{"formula": "CoRu3Sb9Te3", "sg": "R3", "xc": "DFT (r2SCAN)", "BTE-calculated LTC along the a axis at room temperature using r2SCAN [W/m·K]": 9.59, "r2SCAN lattice thermal conductivity κ_L in the b direction at room temperature from the phonon Boltzmann equation [W/m·K]": 9.59, "κ_ph ∥ c (300 K, BTE, r2SCAN) [W/m·K]": 10.83, "phonon mean free path at 50% cumulative lattice thermal conductivity at room temperature (BTE, r2SCAN) [nm]": 184.9, "κ_L (avg., isotopically pure, 300 K, r2SCAN-BTE) [W/m·K]": 10.18, "4ph scattering rate Γ_4ph normalised by the total rate for heat-carrying modes at room temperature (BTE with r2SCAN force constants) [%]": 2.7}
{"formula": "Mg2SnGeN4", "sg": "Pmn21", "xc": "DFT (r2SCAN)", "BTE-calculated LTC along the a axis at room temperature using r2SCAN [W/m·K]": 58.89, "r2SCAN lattice thermal conductivity κ_L in the b direction at room temperature from the phonon Boltzmann equation [W/m·K]": 42.19, "κ_ph ∥ c (300 K, BTE, r2SCAN) [W/m·K]": 54.83, "phonon mean free path at 50% cumulative lattice thermal conductivity at room temperature (BTE, r2SCAN) [nm]": 389.5, "κ_L (avg., isotopically pure, 300 K, r2SCAN-BTE) [W/m·K]": 57.39, "4ph scattering rate Γ_4ph normalised by the total rate for heat-carrying modes at room temperature (BTE with r2SCAN force constants) [%]": 2.3}
{"formula": "h-boron nitride", "sg": "P63/mmc", "xc": "r²SCAN+rVV10", "BTE-calculated LTC along the a axis at room temperature using r2SCAN [W/m·K]": 286.99, "r2SCAN lattice thermal conductivity κ_L in the b direction at room temperature from the phonon Boltzmann equation [W/m·K]": 286.99, "κ_ph ∥ c (300 K, BTE, r2SCAN) [W/m·K]": 6.62, "phonon mean free path at 50% cumulative lattice thermal conductivity at room temperature (BTE, r2SCAN) [nm]": 73.4, "κ_L (avg., isotopically pure, 300 K, r2SCAN-BTE) [W/m·K]": 246.42, "4ph scattering rate Γ_4ph normalised by the total rate for heat-carrying modes at room temperature (BTE with r2SCAN force constants) [%]": 10.0, "lab value": "thermal conductivity 420 W/(m K) (in the basal plane, 295 K, time-domain thermoreflectance), thermal conductivity 2.9 W/(m K) (hexagonal (α-BN), along c)"}
{"formula": "AgCuHgSnTe4", "sg": "I-4", "xc": "r²SCAN+rVV10", "remark": "without scattering by electrons", "BTE-calculated LTC along the a axis at room temperature using r2SCAN [W/m·K]": 1.38, "r2SCAN lattice thermal conductivity κ_L in the b direction at room temperature from the phonon Boltzmann equation [W/m·K]": 1.38, "κ_ph ∥ c (300 K, BTE, r2SCAN) [W/m·K]": 1.31, "κ_L (avg., isotopically pure, 300 K, r2SCAN-BTE) [W/m·K]": 1.36, "maximum directional lattice thermal conductivity at room temperature from the Boltzmann transport equation with r2SCAN [W/m·K]": 1.38}